First-principles data

Q: What does r2SCAN+D3(BJ)-ATM give for HgZnSe2 (space group I-42d)?
A: The average volume per atom is 26 Å3/atom.

Q: What does r2SCAN give for Ga7P3Bi2Sb2 (space group R3m, No. 160)?
A: The average volume per atom is 26 Å3/atom.

Task: estimate the rVV10 result for TiP2O6F2 (space group P-3m1, No. 164) (-1.5% (0001) biaxial strain).
Answer: average volume per atom 13 Å3/atom

Q: What does r2SCAN give for Mn5Fe5C4 (space group P1, No. 1)?
A: The average volume per atom is 10 Å3/atom.

Measurements on SmFeO3 (Pnma) find a volume of 11.63 Å³/atom (diffraction).
Q: What does r2SCAN+U give for orthorhombic perovskite samarium ferrite?
A: The average volume per atom is 12 Å3/atom.

Q: What does r2SCAN give for PbBAsO5 (space group P3_1, No. 144)?
A: The average volume per atom is 13 Å3/atom.

Q: What does r2SCAN+rVV10 give for Zn3NiTe5 (space group P3)?
A: The average volume per atom is 27 Å3/atom.

Task: estimate the r2SCAN+rVV10 result for SnSi2O5 (space group P-1, No. 2).
Answer: average volume per atom 14 Å3/atom

Q: What does r2SCAN give for La8Si5Sb (space group I-4, No. 82)?
A: The average volume per atom is 30 Å3/atom.

Task: estimate the SevenNet-0 (machine-learned potential) result for LaYTa2O8 (space group P2/c, No. 13) ((2+2) SL).
Answer: average volume per atom 13 Å3/atom

In the lab, unstrained Bi2O3 (P-421c) shows a volume of 16.88 Å³/atom (diffraction).
Task: estimate the r2SCAN result for bismuth sesquioxide (space group P-42_1c, No. 114) (ε_[110] = -0.5%, uniaxial).
Answer: average volume per atom 17 Å3/atom

Task: estimate the OFR2 result for V3Zn (space group Pm-3n).
Answer: average volume per atom 13 Å3/atom

Q: What does r2SCAN give for YTa2C3 (space group P-3m1, No. 164)?
A: The average volume per atom is 12 Å3/atom.

Task: estimate the r2SCAN result for ScNiF6 (space group R-3, No. 148) (at 3 GPa).
Answer: average volume per atom 12 Å3/atom

As measured, La10Al5Br4 (I4/mcm) has a volume of 29.56 Å³/atom (293 K, diffraction).
Q: What does r2SCAN+rVV10 give for La10Al5Br4 (space group I4/mcm, No. 140)?
A: The average volume per atom is 30 Å3/atom.

Measurements on TiAl2 (Cmmm) find a volume of 16.09 Å³/atom (diffraction).
Task: estimate the MEAM (force field) result for ZrGa2-type TiAl2.
Answer: average volume per atom 16 Å3/atom

In experiments on TlSmW2O8 (C2/c), the volume is 13.82 Å³/atom (diffraction).
Task: estimate the r2SCAN result for TlSmW2O8 (space group C2/c).
Answer: average volume per atom 14 Å3/atom

Q: What does r2SCAN give for Mg2CuGa4 (space group P4/mmm)?
A: The average volume per atom is 17 Å3/atom.

Task: estimate the PBEsol result for MgZnSSe (space group P2/m, No. 10) (at 6 GPa).
Answer: average volume per atom 17 Å3/atom

Task: estimate the r2SCAN+rVV10 result for K2LiPuCl6 (space group P2_1/c, No. 14).
Answer: average volume per atom 27 Å3/atom

Q: What does r2SCAN give for La3AgIn2Se8 (space group Pmc2_1, No. 26)?
A: The average volume per atom is 26 Å3/atom.

Q: What does r2SCAN+SOC give for Sc3YAl8 (space group P3m1)?
A: The average volume per atom is 19 Å3/atom.

Q: What does r2SCAN give for Ba7Lu3Bi5O24 (space group P2_1/m, No. 11)?
A: The average volume per atom is 16 Å3/atom.

Experimentally, ErPO4 (I41/amd) has a volume of 11.73 Å³/atom (diffraction).
Q: What does r2SCAN give for xenotime erbium(III) phosphate?
A: The average volume per atom is 12 Å3/atom.